Calculated properties

| formula | symmetry | case | theory | volume [Å³/atom] | measured |
|---|---|---|---|---|---|
| GeTiS₂Te₂ | P3̄m1 | - | rev-vdW-DF2 | 22.8 | - |
| germanium monosulfide | P2<sub>1</sub>/c | - | r2SCAN+rVV10 | 21.5 | GeS (Pnma): volume = 20.48 Å³/atom (diffraction) |
| PdSr<sub>3</sub>La | I4mm | - | PET-MAD-S 1.6 (machine-learned potential) | 43.4 | - |
| PdYP | P6<sub>3</sub>/mmc | - | r2SCAN | 18.8 | - |
| TiSc<sub>2</sub>O | P6<sub>3</sub>/mmc | +2% isotropic strain within the (0001) plane | PBEsol | 15.9 | - |
| GeSi<sub>5</sub> | I-4m2 | 3 GPa | LDA | 19.5 | - |
| monoclinic scandium oxide | - | -1.5% strain applied along the [001] axis | r2SCAN+rVV10 | 10.9 | unstrained Sc2O3 (Ia-3): volume = 11.89 Å³/atom (296 K, diffraction) |
| Pd<sub>2</sub>SrB<sub>2</sub> | Fddd | - | PBEsol | 15.6 | - |
| CoLa<sub>5</sub>Sb<sub>2</sub> | Pbam | - | r2SCAN+rVV10 | 30.5 | - |
| CaSn2 | P21/m | - | BEEF-vdW | 29.0 | - |
| barium cyanamide | R-3m | -0.5% isotropic strain within the (0001) plane | HSE06 | 20.3 | - |
| NaBiZnTe3 | P21/m | - | r2SCAN+rVV10 | 32.0 | - |